When La$_{6}$MgNi$_{2}$ [Immm] is calculated with r2SCAN, the formation enthalpy is -0.17 eV per atom. Experimentally, CdTe (F-43m) has a volume of 34.01 Å³/atom (diffraction). When sphalerite-type CdTe is calculated with Stillinger-Weber (force field), the mean atomic volume is 34.4 A^3/atom. When Ag$_{3}$Zn [I4/mmm] is calculated with r2SCAN, the ρλ figure of merit along the worst transport axis is 8.72 ×10⁻¹⁶ Ω m². We ran r2SCAN+rVV10 on C$_{3}$H$_{5}$F$_{5}$N$_{2}$O$_{2}$V$_{2}$ [P2$_{1}$] and found that its magnetic moment per atom is 0.00 μB per atom. We ran r2SCAN on the (1 2 0) surface of orthorhombic CoSe$_{2}$ [Pnnm] (terminated by half a layer of Co, with 2 Se beneath) and found that its surface energy σ is 0.51 J m-2. Experiment gives Pt on CdS a Schottky barrier for electrons of 1.1 eV (298 K, chemically prepared surface, photoresponse). When Fm-3m Pt(111) on F-43m CdS(111)B, fit 2 is calculated with r2SCAN+rVV10 with HSE06 band edges (remark: this method failed a lab check: a barrier's change between two metals on one substrate), the Φ$_{Bn}$ is 0.181 eV and the Φ$_{Bp}$ is 1.93 eV. We ran r2SCAN on Ir$_{2}$Sn$_{4}$Y$_{3}$ [C2/m] and found that its interband imaginary permittivity ε″ at 0.5 eV is 42, its interband imaginary permittivity ε″ at 0.75 eV is 33, its interband imaginary permittivity ε″ at 1 eV is 26, its interband imaginary permittivity ε″ at 1.25 eV is 21, its interband imaginary permittivity ε″ at 1.5 eV is 19 and its interband imaginary permittivity ε″ at 2 eV is 19. When MnPd12Sn3 [P4/mmm] is calculated with r2SCAN, the V$_{zz}$(Mn) is 0.00 ×10²¹ V/m². We ran r2SCAN on AsC$_{2}$Hf$_{4}$Te [P$\bar{6}$m2] and found that its plasma energy is 3.63 eV, its root-mean-square Fermi velocity is 5.28 ×10⁵ m/s, its resistivity–mean free path product (ρλ) is 20.9 ×10⁻¹⁶ Ω m², its minimum plasma frequency is 2.07 eV, its Drude plasma energy (maximum over directions) is 4.20 eV and its ρλ along the most favorable axis is 16.2 ×10⁻¹⁶ Ω m². We ran r2SCAN+rVV10 on a 4H SiC (11$\bar{2}$0)/cubic BN (100) stack and found that its W$_{sep}$ is 4.06 J m-2, its shortest distance across the interface is 1.48 angstrom and its dipole potential step across the interface is 0.40 eV. When B$_{4}$N$_{5}$Sc [Imm2] is calculated with r2SCAN, the reflectance at 589 nm is 18.07 %, the refractive index at a wavelength of 589 nm is 2.473, the imaginary refractive index (589 nm) is 0.117, the refractive index at a wavelength of 193 nm is 3.016 and the imaginary refractive index (193 nm) is 0.960. When a S self-interstitial ($\mathrm{S_{i}}$) in Ga$_{2}$S$_{4}$Zn [P$\bar{4}$2m] (Δμ at the growth limit of lowest defect ΔH$_{f}$) is calculated with r2SCAN with HSE06 band edges, the midgap formation energy is 2.03 eV. We ran r2SCAN+U on O$_{11}$V$_{2}$W$_{2}$ [R$\bar{3}$m] and found that its mass per unit volume is 5.02 g/cm^3 and its energy relative to the most stable decomposition products is 50 meV atom⁻¹. We ran BEEF-vdW on Ca2IrO4 [I4/mmm] and found that its lowest q = 0 optical phonon frequency ν$_{opt}$ (minus sign if imaginary) is -124.3 cm⁻¹. When Ga$_{4}$MnO$_{8}$ [C2/m] is calculated with r2SCAN+U, the energy above the convex hull is 4 meV atom⁻¹ and the mass per unit volume is 5.43 g/cm^3. When O$_{7}$P$_{2}$Ti [Pa$\bar{3}$] is calculated with r2SCAN (remark: has imaginary modes), the most imaginary phonon frequency is -94 cm⁻¹ and the max. phonon frequency is 1297 cm⁻¹. When BrInO$_{8}$S$_{2}$ [C2/m] is calculated with r2SCAN, the density-of-states mass of conduction electrons is 2.8 m_0, the conduction-band effective DOS at 300 K is 1.2e+20 per cm³, the energy of the next conduction band above the lowest one is 1.45 eV, the m$_{h}$ is 3.7 m_0, the m*$_{DOS}$,h is 6.7 m_0 and the effective DOS N$_{v}$ (T = 300 K) is 4.4e+20 per cm³. We ran r2SCAN on Ag$_{7}$S$_{2}$Se$_{2}$ [Cm] and found that its plasma energy is 1.80 eV, its root-mean-square Fermi velocity is 2.60 ×10⁵ m/s, its resistivity–mean free path product (ρλ) is 43.0 ×10⁻¹⁶ Ω m², its minimum plasma frequency is 1.11 eV, its Drude plasma energy (maximum over directions) is 2.65 eV and its ρλ along the most favorable axis is 22.4 ×10⁻¹⁶ Ω m². When the (1 0 0) surface of N$_{3}$SbZn$_{2}$ [Imm2] is calculated with r2SCAN+rVV10, the surface ionization potential is 5.33 eV. When La$_{3}$Sb$_{2}$Te [P$\bar{3}$m1] (using the Y$_{3}$Sb$_{2}$Te cell parameters) is calculated with r2SCAN, the (ρλ)_c is 24.73 10⁻¹⁶ Ω m². When CuIn$_{2}$Nb [P4/mmm] is calculated with r2SCAN+SOC, the theoretical electronic band gap is 0.00 eV. We ran r2SCAN on Ni$_{2}$PdTi$_{3}$ [P4/mmm] and found that its d ln M/d ln V is 2.36 and its inverse volume compressibility is 156 GPa. When Ba$_{2}$LaO$_{6}$Pa [P2$_{1}$/c] is calculated with r2SCAN, the V$_{zz}$(Ba) is -9.02 ×10²¹ V/m², the η$_{Q}$(Ba) is 0.03, the Ba NQCC (absolute value) is 51.5 MHz, the max. NQR freq. (Ba) is 25.7 MHz, the V$_{zz}$(La) is 3.74 ×10²¹ V/m² and the η$_{Q}$(La) is 0.45. When MgYCu2 [Fm-3m] is calculated with HSE06, the lowest q = 0 optical phonon frequency ν$_{opt}$ (minus sign if imaginary) is 74.43 cm⁻¹.